Simulation summary

Mg₃BiSb [#156]
functional: r²SCAN with spin-orbit coupling
E_g (r2SCAN+SOC): 0.09 eV

HfNiGe [#216]
functional: r2SCAN meta-GGA
electron effective mass: 0.65 mₑ

HfTi₂C₃ [#139]
functional: PET-OMAD-S (machine-learned potential)
elastic modulus C44: 138.1 GPa
polycrystalline Poisson's ratio ν (Hill average): 0.225
polycrystalline P-wave velocity: 7.605 km s⁻¹
aggregate shear-wave velocity V_S: 4.530 km s⁻¹
Debye temperature (elastic): 675.6 K

Bi5SbTe3Se6, sheet
functional: r2SCAN meta-GGA
remark: doubtful
E_vac − E_CBM: 4.7 eV

YCoC₂ [#38]
functional: r2SCAN meta-GGA
ρ: 5.98 g/cm³
E_hull (compound itself excluded from the hull): 5 meV atom⁻¹
cohesive energy E_c: 6.40 eV atom⁻¹
DOS(E_F): 0.35 per eV per atom

Na2Sm3Hg2Tl2 [I4/mmm]
functional: PBEsol, at 300 K with vibrations
finite-temperature volume V at 300 K (DFT-PBEsol, vibrations included): 27.72 A^3/atom

ZrB2O4F2 [Fmm2]
functional: HSE06 hybrid DFT
total magnetic moment per atom: 0.0 μB per atom

Ca2ZnN2 [I4/mmm]
functional: HSE06 hybrid DFT
calculated energy band gap: 1.6 eV
experimental value: band gap = 1.6 eV (crystalline Ca2ZnN2, powder)

CdNi₂O₄ [#141]
functional: r²SCAN+U+rVV10
max. atomic moment: 1.02 μB
spontaneous magnetization: 0.31 T
ferromagnetic stabilization energy relative to the lowest competing magnetic order: 2 meV per magnetic atom

Ba₃CaAs₃ [#161], nonmagnetic calculation
functional: HSEsol
enthalpy of formation: -1.2 eV atom⁻¹

NiGe₃P₄ [#215]
functional: r2SCAN meta-GGA
V/N: 19 A^3/atom

Al(SeH)Se [Pm]
functional: HSE06 with spin-orbit coupling
fraction of the CBM spin texture along a single axis (HSE06): 96 %
HSE06 spin-splitting energy ΔE at the CBM: 18 meV
energy gap E_g from the HSE06 hybrid functional with spin–orbit interaction: 3.80 eV
uniaxial share of the spin texture around the valence band maximum, calculated with HSE06: 100 %
VB-edge spin splitting Δ_v from HSE06: 67 meV
Rashba spin-orbit coupling parameter at the bottom of the conduction band in HSE06: 0.18 eV Å

KNaAgPS₄ [#82], gap: HSE06, wavelength: 1064, thickness: 500
functional: an independent-particle absorption spectrum (r²SCAN, shifted to HSE06's gap)
Abbe no.: 18.1

Zn4SbTe2Br [I-4]
functional: HSE06 hybrid DFT
calculated direct band gap: 1.98 eV

zircon-type ScPO4 [I41/amd]
functional: DFT (PBEsol)
elastic modulus C33: 403.1 GPa
elastic modulus C44: 98.98 GPa
polycrystalline Poisson's ratio ν (Hill average): 0.282
polycrystalline P-wave velocity: 8.698 km s⁻¹
aggregate shear-wave velocity V_S: 4.789 km s⁻¹
Debye temperature (elastic): 726.7 K

Mg₂TlGa [#225]
functional: DFT (PBEsol)
calculated energy band gap: 0.0 eV